Calculated properties

With r2SCAN+rVV10, we obtain for ErHCl [R-3m, No. 166] a mean Er Bader volume of 16.0 Å^3, a mean H Bader volume of 8.4 Å^3 and a mean Cl Bader volume of 28.2 Å^3.
Calculations on TlVBr4 [C2/m] with r2SCAN+U+rVV10 yield a convex hull distance ΔE_hull of 50 meV per atom, a density of 5.38 g/cc and a formation enthalpy with spin-orbit coupling of -0.944 eV per atom.
Calculations on ZrTiTa2V4Ge4 [Pmm2, No. 25] with MACE-MPA-0 (machine-learned potential) yield a volume per atom of 15.6 Å3/atom.
With r²SCAN, we obtain for amorphous Fe72Co17P11 (remark: a learned potential made the glass; some cells are partly ordered) a density of 7.52 g/cc.
With HSE, we obtain for Hf on Ge's site next to a vacancy of Ge in α-quartz GeO2 [P3121] (remark: the host may rearrange around Hf_Ge–v_Ge(+2); a lower state of Hf_Ge–v_Ge(+2) may be missing; v_Ge can rearrange into a lower defect) a binding energy of the complex (energy released on pairing) for Hf_Ge (q = +1) + V_Ge (q = 0) + h⁺ -> (Hf_Ge–V_Ge) (q = +2) of 2.46 eV.
With r2SCAN+rVV10 with HSE06 band edges, we obtain for a H_i center in ZnIn2Te3Se [P1, No. 1] (in the growth that favours it most) a defect formation energy at mid-gap of 1.55 eV.
Calculations on manganese monoboride [I4_1/amd, No. 141] with r²SCAN (remark: metallic, and in good metals electrons carry most of the heat) yield a K/G of 1.25, a longitudinal wave speed c_L of 8.90 km s⁻¹, a v_t of 5.54 km s⁻¹, a mean acoustic wave velocity of 6.10 km s⁻¹, a T_D of 894 K and a minimum lattice thermal conductivity κ_min of 2.7 W/m·K. Experimentally, MnB (Pnma) has a Debye temperature of 356 K (calorimetric, low-temperature specific heat).
With r²SCAN, we obtain for SrNbO3 [R-3c, No. 167] a Fermi-level DOS projected onto Sr 4d orbitals (per eV per Sr atom) of 0.043, a Fermi-level DOS projected onto Nb 4d orbitals (per eV per Nb atom) of 1.01 and a Fermi-level DOS projected onto O 2p orbitals (per eV per O atom) of 0.056.
With HSE06 + spin-orbit coupling, we obtain for the AlxGa1−xN (x = 0.1875)–In0.3125Al0.5Ga0.1875N heterointerface (substrate: Al0.1875Ga0.8125N(10−10)) a conduction band step from Al0.1875Ga0.8125N to In0.3125Al0.5Ga0.1875N of -0.507 eV, a computed energy gap of Al0.1875Ga0.8125N of 3.62 eV and a computed energy gap of In0.3125Al0.5Ga0.1875N of 2.82 eV.
Calculations on Li8NbO6 [P-1] with r2SCAN shifted to the HSE06 gap yield a long-wavelength index of refraction of 1.83, an ε_∞ of 3.33, a RI at 589 nm of 1.95, a static electronic birefringence of 0.041, a refractive-index anisotropy at 589 nm of 0.141 and a photon energy at which the direct absorption coefficient reaches 1 μm⁻¹ of 2.05 eV.
With HSE06 + spin-orbit coupling, we obtain for valence-band holes in Cd2TeS [R3m, No. 160] a 900 K Seebeck coefficient when doped to 1e+18 carriers per cubic centimeter of 204 μV/K, a 900 K Seebeck coefficient when doped to 1e+19 carriers per cubic centimeter of 358 μV/K, a 900 K Seebeck coefficient when doped to 1e+20 carriers per cubic centimeter of 179 μV/K and a 900 K Seebeck coefficient when doped to 1e+21 carriers per cubic centimeter of 61 μV/K.
Calculations on Y3TaSe7 [Cmcm] with r²SCAN yield a lowest Γ-point phonon frequency excluding acoustic modes (imaginary reported as negative) of -91.87 cm⁻¹.
With r2SCAN+rVV10, we obtain for Ba2PdAuP2 [P-6m2] a computed band gap with SOC of 0.00 eV.
With r2SCAN+rVV10, we obtain for K3BS3 [P2_1/c, No. 14] an average Bader charge of K of 0.81 e, an average Bader charge of B of 1.69 e and an average Bader charge of S of -1.38 e.
Calculations on Ca2Mg3 [P4/mmm, No. 123] with r²SCAN yield a volume per atom of 29.5 Å3/atom.
Calculations on SrPdPt3B [P6/mmm, No. 191] with r²SCAN yield a volume per atom of 16.7 Å3/atom.
Calculations on the Ga5As3S3(010) surface [Cm, No. 8] with r2SCAN+rVV10 yield an E_surf of 0.73 J/m2.
With r2SCAN+rVV10, we obtain for MgSiSe3 [P2_1/c, No. 14] a stiffness coefficient c44 of 17.5 GPa, a stiffness coefficient c55 of 10.1 GPa, a stiffness coefficient c66 of 13.1 GPa, a stiffness coefficient c15 of 5.2 GPa, a stiffness coefficient c25 of 7.0 GPa and a stiffness coefficient c35 of 5.2 GPa.
With r²SCAN, we obtain for SrSnSiO5 [C2/c, No. 15] a volume per atom of 12.9 Å3/atom.
Calculations on a-SiO2–P2O5 (89.5 mol% SiO2, 10.5 mol% P2O5) with r2SCAN+rVV10 (remark: a learned potential made the glass) yield a density of 2.301 g/cc, an E-modulus of 62.653 GPa, an average coordination number of the cations of 4.026, an average nearest-neighbor bond length of 1.610 Å and a formation energy of -2.814 eV per atom.
With HSE, we obtain for SrCaY4O8 [F-43m] a computed energy gap of 5.52 eV.
Calculations on Sc3SiSe2 [C2/c, No. 15] with r²SCAN yield a modulus of rigidity (G) of 57 GPa and an E-modulus of 140 GPa.
Calculations on Li3Cu2O4 [C2/m] with r²SCAN yield a volume per atom of 9.7 Å3/atom. Measurements on it find a volume of 9.74 Å³/atom (diffraction).
With r²SCAN, we obtain for LaNi2Ge2 [I4/mmm] a computed energy gap of 0.00 eV. Measurements on it find a band gap of 0 eV (a metal, no gap).